Q: What does DFT-r2SCAN give for Sr3ScNb2O9 (P-3m1)?
A: The Sc 3d orbital occupancy per atom is 1.3, the occupied Sc 3d band centre relative to EF is -5.93 eV, the Nb 4d orbital occupancy per atom is 2.7, the occupied Nb 4d band centre relative to EF is -6.60 eV, the O 2p orbital occupancy per atom is 5.0 and the occupied O 2p band centre relative to EF is -5.59 eV.

Q: What does DFT-r2SCAN give for PbMgPuO6 (P-31c)?
A: The net magnetic moment μ is 0.00 Bohr magnetons per atom.

Task: estimate the r²SCAN+rVV10 result for orthorhombic SrZrO3(010) covered by hexagonal AuSn(10-10).
Answer: shortest interfacial contact distance 2.17 angstrom and interface dipole potential 1.38 eV

Q: What does r²SCAN+rVV10 give for BaAuScTe3 (P21/m)?
A: The formation energy relative to the convex hull is 18 meV per atom, the atomisation energy per atom is 4.28 eV/atom, the D_calc is 6.89 g/cm^3 and the energy of formation including the spin-orbit interaction is -1.309 eV/atom.

When Hg2GeSe4 (I-4) is measured, the density is 7.241 g/cm³ (low-temperature tetragonal, 150 K, calculated from lattice parameters, X-ray).
Task: estimate the r²SCAN+rVV10 result for Hg2GeSe4 (I-4).
Answer: D_calc 7.10 g/cm^3, E_compound − E_competing phases -13 meV per atom and atomisation energy per atom 2.62 eV/atom

Q: What does DFT-r2SCAN give for Cs3KRe2O8 (C2/m)?
A: The net magnetic moment μ is 0.00 Bohr magnetons per atom.

Task: estimate the DFT (LDA) result for Ti3Co5 (Cmmm).
Answer: mean density of states in a window of roughly ±0.2 eV centred on EF 0.729 states/eV per atom and maximum local spin moment 0.000 μB

Task: estimate the r²SCAN shifted to the HSE06 gap result for BeInAlSe4 (I-4).
Answer: RI at 589 nm (polarization ⊥ c) 2.65 and refractive index along the c axis at 589 nm 2.59

Task: estimate the DFT-r2SCAN result for WPd6Cu5 (Cmmm).
Answer: σ_abs/V for a small spherical nanoparticle in water at λ = 400–700 nm 11 μm²/μm³ and σ_abs/V for a small spherical nanoparticle in water at λ = 700–1350 nm 2.9 μm²/μm³

Experiment gives unstrained CaMoO4 (tetragonal scheelite, I41/a) a band gap of 4.5 eV (single crystal, optical absorption).
Task: estimate the DFT-HSE06 result for scheelite-type CaMoO4 (I41/a) (+1% biaxial strain in the (110) plane).
Answer: calculated electronic band gap 5.05 eV

Q: What does DFT-r2SCAN give for Mg3SiO4F2 (Pnma)?
A: The VB1–VB2 splitting is 0.02 eV.

Q: What does DFT (LDA) give for Ba2MnN4 (Fmmm) (remark: doubtful)?
A: The net magnetic moment μ is 0.14 Bohr magnetons per atom.

Task: estimate the AM05 result for LaAg4In2 (I4/mmm).
Answer: mean density of states in a window of roughly ±0.2 eV centred on EF 0.387 states/eV per atom

Task: estimate the PBEsol+DMFT at 600 K with a fixed double counting result for AcFeSiH (P4/nmm) (double counting: fixed, bands: pbesol, kelvin: 600).
Answer: share of the density of states projected onto magnetic ions at the poorer gap edge in dynamical mean-field theory (0 if there is no gap or a wide band sets it) 0.00 %

Task: estimate the DFT-r2SCAN result for La3MgAg2 (P4/mmm).
Answer: real permittivity ε′ at 633 nm -5.0 and imaginary part of the relative permittivity at 633 nm 14

Task: estimate the DFT-r2SCAN result for CsMgH3 (R-3m).
Answer: ΔEf -0.34 eV/atom

Q: What does r²SCAN+rVV10 give for MgGa2H2F6 (P-3m1)?
A: The net magnetic moment μ is 0.00 Bohr magnetons per atom.

Q: What does r²SCAN+rVV10 give for tetragonal W5Si3(101) covered by hexagonal Ta2GaC(0001)?
A: The work of separation per unit area is 4.86 J/m^2, the shortest interfacial contact distance is 2.53 angstrom and the work function difference (Ta2GaC minus W5Si3) is 0.26 eV.

Q: What does r²SCAN+D3(BJ) give for C10H10Cl2CdN6O2 (P-1) (at 2 GPa)?
A: The softest optical mode frequency at q = 0 (negative if unstable) is 29.66 cm⁻¹.

Q: What does r²SCAN + spin-orbit coupling give for holes in CdZn2Te3 (Cc)?
A: The Seebeck coefficient (1e+18 cm⁻³ doping, 900 K) is 614 uV/K, the Seebeck coefficient (1e+19 cm⁻³ doping, 900 K) is 416 uV/K, the Seebeck coefficient (1e+20 cm⁻³ doping, 900 K) is 226 uV/K and the Seebeck coefficient (1e+21 cm⁻³ doping, 900 K) is 82 uV/K.

Q: What does r²SCAN+U give for 9R-BaMnO3 (R-3m)?
A: The net magnetic moment μ is 0.00 Bohr magnetons per atom.

Q: What does DFT-r2SCAN give for Ba3Pt2Zn2As4 (2 1 -1) (C2/m)?
A: The surface energy per unit area is 0.56 J/m^2.

Task: estimate the DFT-r2SCAN result for Hf4GaC2 (Cmcm).
Answer: C44 99.6 GPa, C55 139 GPa and C66 161 GPa

Q: What does DFT-r2SCAN give for MnRh2Al3 (P4/mmm) (-0.75% biaxial strain in the (001) plane)?
A: The softest optical mode frequency at q = 0 (negative if unstable) is 119.6 cm⁻¹.